Formula	Symmetry	System	Method	Theoretical band gap E$_{g}$ [eV]	experiment
Sr$_{2}$CdP$_{2}$	#36	-	HSE06	1.62	-
W$_{3}$Mn	#225	-	HSE06	0.00	-
MgCoF$_{5}$	#15	-	r²SCAN+U	2.54	-
defect chalcopyrite mercury thiogallate	-	-	DD-RSH-CAM with spin-orbit coupling	3.13	band gap = 2.84 eV (single crystal, photoelectric measurements)
CsBaSrO6I	R3	-	HSE06	4.17	-
ZnHfN$_{2}$	#156	+4.5% uniaxial strain along [0001], other dimensions held	rMS-RPBEl	2.05	-
RbIBr	#12	-	HSE06	2.92	-
Ge2SiN4	I-42d	-2% uniaxial strain along [001]	GW (G₀W₀@r²SCAN)	4.55	-
Li(N$_{2}$H$_{4}$)(BH$_{4}$)	#9	-	HSE06	7.62	-
rhombohedral Ba$_{2}$BiTaO$_{6}$	-	at 6 GPa	evGW0@PBEsol	3.56	Ba2BiTaO6 (R-3): band gap = 3.2 eV (film, 40 nm, optical absorption)
orthorhombic lutetium chromite	-	-	r²SCAN+U	3.03	-
CsGeVCl$_{6}$	#149	-	HSE06	1.97	-
BP	R-3m	-	r²SCAN+rVV10	0.98	BP (phase not stated): band gap = 2.1 eV (indirect, approximate)
Nb$_{2}$Fe$_{7}$	#69	-	PBEsol	0.00	-
Rb$_{2}$GdF$_{6}$	#189	-	HSE06	0.00	-
ordered AlP$_{0.25}$As$_{0.75}$	#38	on the lattice of Ga4PAs3	rSCAN	1.62	-
La$_{2}$(CN$_{2}$)$_{3}$	#12	-	GW (G₀W₀@r²SCAN)	4.57	-
Cs$_{2}$UNb$_{3}$O$_{12}$	#166	-	HSE06	0.14	-
Bi2Si3O9	P63/m	-	HSE06	5.09	-
KAl2Br7	P21/c	-	HSE06	5.39	-
ScHfAu4Si2	Amm2	-0.8% biaxial strain in the (001) plane	HSE06	0.00	-
LaCeTaN$_{4}$	#63	-	HSE06	1.19	-
Ni$_{5}$GaTe$_{2}$	#139	-	r²SCAN+rVV10	0.00	-
BaSrMgSbAs	#36	-	r²SCAN+rVV10	1.04	-